DFT results

hybrid DFT (HSE06) predicts that WC-type molybdenum mononitride has a cell volume per atom of 9.8 Å³/atom. In experiments on MoN (P63mc), the volume is 10.01 Å³/atom (diffraction).
DFT (r2SCAN) predicts that orthorhombic Zr4BC (011) [#74] has a surface energy per unit area of 2.05 J/m^2.
rev-vdW-DF2 predicts that In4SeS3 [Cm] has an effective mass of electrons of 0.10 m_0.
hybrid DFT (HSE06) gives rhombohedral Er2Cs3Br9 [#167] an electronic dielectric constant of 3.08, a refractive index of 1.75, a linear birefringence of 0.002, an optical reflectivity at photon energies below E_g of 0.075 and an electronic polarisability of 48.6 Å³ per formula unit.
GFN1-xTB (tight binding) gives InAl4P3As2 [I-4m2] (on the lattice of InGa4P3As2) a lowest ω_opt(Γ) (< 0 if imaginary) of 32.21 cm^-1.
r²SCAN+rVV10 gives monoclinic C10H10Li2O8S2 [#14] a heat of formation of -0.73 eV per atom.
r²SCAN+rVV10 predicts that amorphous Ti71Nb9Te20 oxide (remark: a learned potential made the glass) has a mean Born charge of Nb of 6.34 e, a mean Born charge of O of -2.55 e, a mean Born charge of Te of 4.67 e and a mean Born charge of Ti of 5.24 e.
DFT (r2SCAN) gives Tm2OS2 [P21/c] an energy spacing of the two uppermost valence bands of 0.09 eV.
DFT (r2SCAN) predicts that monoclinic Ag3InP2O8 (111) [#12] has a surface energy per unit area of 0.54 J/m^2.
DFT (LDA) predicts that MnRu2In3 [P4/mmm] (remark: without LO-TO splitting) has a maximum zone-center phonon frequency (no LO-TO splitting) of 215 cm^-1.
DFT (r2SCAN) predicts that LaSn [Cmcm] has a vibrational free energy at 50 K of 17 meV atom⁻¹, a vibrational free energy at 100 K of 10 meV atom⁻¹, a vibrational free energy at 200 K of -19 meV atom⁻¹, a vibrational free energy at 298 K of -60 meV atom⁻¹, a vibrational free energy at 600 K of -231 meV atom⁻¹ and a vibrational free energy at 1000 K of -517 meV atom⁻¹.
DFT-PBEsol gives tetragonal GeSi4C5 [#119] a lowest ω_opt(Γ) (< 0 if imaginary) of 182.7 cm^-1, a mean electronic dielectric constant ε_∞ of 7.253, an average lattice thermal conductivity at 300 K of 192.0 W/m-K, a κ_lat ⊥ c at 300 K of 232.5 W/m-K, a directionally averaged lattice thermal conductivity at 300 K without isotope scattering of 245.2 W/m-K and a directionally averaged long-wavelength refractive index of 2.693.
DFT (r2SCAN) predicts that hexagonal Sn3Ir2NiLa3 [#189] has a 5d-projected electron count per Ir site in the occupied bands of 8.1, a normalized first moment of the occupied Ir 5d projected density of states about E_F of -2.24 eV, a 5s-projected electron count per Sn site in the occupied bands of 1.4, a normalized first moment of the occupied Sn 5s projected density of states about E_F of -7.55 eV, a 5p-projected electron count per Sn site in the occupied bands of 2.8 and a normalized first moment of the occupied Sn 5p projected density of states about E_F of -2.80 eV.
DFT (r2SCAN) gives tetragonal Pt9Zr2Mg [#123] a DOS(E_F) of 0.54 per eV per atom.
hybrid DFT (HSE06) gives Zn substituting for Mo in MoAl5 [R-3c] (1 in 8) a density of states within about 0.4 eV of the Fermi energy of 0.257 states/eV per atom.
DFT (r2SCAN) predicts that tetragonal NiSc2Si2 [#127] has a V_zz at the Sc nucleus of -1.90 ×10²¹ V/m², a Sc-site field-gradient asymmetry parameter of 0.02, a magnitude of the Sc quadrupole coupling constant of 10.1 MHz, a highest nuclear quadrupole resonance frequency of scandium of 2.17 MHz, a V_zz at the Ni nucleus of -6.49 ×10²¹ V/m² and a Ni-site field-gradient asymmetry parameter of 0.00.
DFT (r2SCAN) gives tetragonal MnCo2Ge [#123] a second-order elastic constant C11 of 360 GPa, a second-order elastic constant C12 of 94.3 GPa, a second-order elastic constant C13 of 169 GPa, a second-order elastic constant C33 of 283 GPa, a second-order elastic constant C44 of 147 GPa and a second-order elastic constant C66 of 74.8 GPa.
r²SCAN+rVV10 gives monoclinic C5H4N2O5Pb [#14] an energy above the convex hull of 121 meV atom⁻¹, a cohesive energy of the solid of 5.14 eV per atom, a crystallographic density D_x of 3.50 g/cc and a DFT+SOC formation energy of -0.714 eV per atom.
DFT (r2SCAN) gives tetragonal Pt3Rh [#139] an imaginary dielectric function ε_2 (interband only) at 0.5 eV of 190, an imaginary dielectric function ε_2 (interband only) at 0.75 eV of 81, an imaginary dielectric function ε_2 (interband only) at 1 eV of 56, an imaginary dielectric function ε_2 (interband only) at 1.25 eV of 42, an imaginary dielectric function ε_2 (interband only) at 1.5 eV of 35 and an imaginary dielectric function ε_2 (interband only) at 2 eV of 25.
Boltzmann equation in r²SCAN+rVV10 predicts that Cd5SeS4 [R3m] has a wave-like tunneling fraction of the lattice thermal conductivity at 300 K from the Boltzmann transport equation with r2SCAN of 2.43 %, a max/min LTC anisotropy at 300 K (DFT-r2SCAN + BTE) of 1.30, a κ_lat along the lowest-conductivity axis (T = 300 K, BTE, r²SCAN) of 5.09 W/m-K, a mean relative spectral width of the phonon modes at 300 K from Boltzmann transport theory at the r²SCAN level of 1.29 % and a κ_l,avg (300 K, phonon BTE, r2SCAN) of 6.12 W/m-K.
vdW-DF3-opt1 gives TaVMn [Imma] a cell volume per atom of 13.7 Å³/atom.
DFT (r2SCAN) predicts that cubic NiMgBaH4 [#198] has a second-order elastic constant C11 of 87.4 GPa, a second-order elastic constant C12 of 31.7 GPa and a second-order elastic constant C44 of 31.8 GPa.
DFT-PBEsol predicts that orthorhombic Cu5Au (100) [#65] (11.0 Å film) has a surface energy per unit area of 1.68 J/m^2.
r²SCAN+rVV10 gives monoclinic PuScI4 [#10] a maximum integrated spin magnetization within an atomic sphere of 5.43 μ_B.
r²SCAN+D3 predicts that Heusler FeCo2Ge has a heat of formation of -0.23 eV per atom. Measurements on it find a formation enthalpy of -46.39 kJ/mol (powder, 298 K, high-temperature direct synthesis calorimetry).
DFT (r2SCAN) predicts that Zn2Ga2Al3 [P-1] has a heat of formation of 0.09 eV per atom.
DFT (r2SCAN) predicts that CaNiN2 [Amm2] has a heat of formation of -0.36 eV per atom.
DFT (r2SCAN) gives hexagonal Sn3Sc5 [#193] a mean linear expansion coefficient α at 100 K of 7.6 10⁻⁶/K, a mean linear expansion coefficient α at 200 K of 10.5 10⁻⁶/K, a mean linear expansion coefficient α at 300 K of 11.3 10⁻⁶/K, a mean linear expansion coefficient α at 400 K of 11.6 10⁻⁶/K, a mean linear expansion coefficient α at 500 K of 11.8 10⁻⁶/K and a mean linear expansion coefficient α at 700 K of 12.0 10⁻⁶/K.
DFT (r2SCAN) predicts that cubic Pu2AcN4 [#227] has a calculated total gap width in the non-metallic spin channel of 2.41 eV.
DFT (r2SCAN) predicts that monoclinic NbLa2LiO6 [#14] (+1% biaxial strain in the (001) plane, other dimensions held) has a total (electronic + ionic) dielectric constant of 37.9.
DFT (r2SCAN) predicts that tetragonal SnTiHfO6 [#102] has a per-axis rms displacement of Hf atoms from equilibrium at 298 K of 0.063 Å, a per-axis rms displacement of Ti atoms from equilibrium at 298 K of 0.066 Å, a per-axis rms displacement of Sn atoms from equilibrium at 298 K of 0.056 Å and a per-axis rms displacement of O atoms from equilibrium at 298 K of 0.073 Å.
DFT (r2SCAN) gives tetragonal Zn4MgO5 [#139] an average lattice thermal conductivity at 300 K of 11.01 W/m-K, a κ_lat ⊥ c at 300 K of 11.57 W/m-K and a directionally averaged lattice thermal conductivity at 300 K without isotope scattering of 11.14 W/m-K.